| crystal | symmetry | theory | remark | result | experimental value |
|---|---|---|---|---|---|
| ScTi₄P₅ | C2/c, #15 | r²SCAN+rVV10 | - | density 4.06 g/cm³; energy above competing phases 37 meV/atom; cohesive energy 5.53 eV/atom; states at Fermi level 0.39 per eV per atom | - |
| YPSe₃S | P1̄, #2 | r²SCAN and r²SCAN+rVV10 | - | static permittivity 9 | - |
| Ti₄PdIn | P4/mmm, #123 | r2SCAN meta-GGA | metallic, and in good metals electrons carry most of the heat | bulk over shear modulus 2.30; longitudinal sound speed 5.52 km/s; transverse sound speed 2.90 km/s; mean sound speed 3.24 km/s; Debye temperature 374 K; minimum lattice thermal conductivity 0.94 W/(m K) | - |
| MgAg/InGaAs₂(001) interface | - | r²SCAN with HSE06 band edges | this method failed its lab check | electron barrier -0.23 eV; hole barrier 0.75 eV | - |
| SrY₃In₄ | P4/mmm, #123 | r2SCAN meta-GGA | - | interband ε2 (3 eV) 9.8; interband ε2 (5 eV) 5.3 | - |
| Ca₂CoWO₆ | C2/m, #12 | r²SCAN+U | - | elastic constant (C44) 63.0 GPa; elastic constant (C55) 66.3 GPa; elastic constant (C66) 50.0 GPa; elastic constant (C15) -16.7 GPa; elastic constant (C25) -7.0 GPa; elastic constant (C35) -26.5 GPa | - |
| SrCuLaSe₃ | P2₁/m, #11 | DFT (PBEsol) | - | bulk modulus 49 GPa | - |
| Al₂Si₂O₅(OH)₄ | Cc, #9 | r²SCAN+rVV10 | - | bulk over shear modulus 2.16; longitudinal sound speed 5.85 km/s; transverse sound speed 3.13 km/s; mean sound speed 3.50 km/s; Debye temperature 492 K; minimum lattice thermal conductivity 1.5 W/(m K) | Al2Si2O5(OH)4 (P1): Debye temperature = 500 K (powder, calorimetric, adiabatic calorimetry); Al2Si2O5(OH)4 (kaolinite, P1): longitudinal speed of sound = 5.51 km/s, transverse speed of sound = 2.84 km/s |